Computed values

r2SCAN meta-GGA predicts that Ba3AmRu2O9 in P63/mmc has a volume per atom of 14.9 Å^3/atom.

GGA-PBEsol predicts that VTa2Se4 in C2/m has a volume per atom of 18.8 Å^3/atom.

r2SCAN meta-GGA gives Sr2SnO2S2 in C2/m a volume per atom of 19.9 Å^3/atom.

HISS gives TiIrBi in F4̄3m, no. 216 (at a pressure of 2 GPa) a volume per atom of 19.7 Å^3/atom.

rev-vdW-DF2 predicts that NiGeO₂ in P4/nmm, no. 129 has a volume per atom of 12.7 Å^3/atom.

r2SCAN meta-GGA gives MnPd₄H in Cmmm, no. 65 a volume per atom of 12.9 Å^3/atom.

SevenNet-l3i5 (machine-learned potential) gives GaIn₃AlN₅ in Imm2, no. 44 a volume per atom of 14.0 Å^3/atom.

r2SCAN meta-GGA gives PbCl2-type BaBr₂ a volume per atom of 34.6 Å^3/atom. In experiments on it, the volume is 33.90 Å³/atom (diffraction).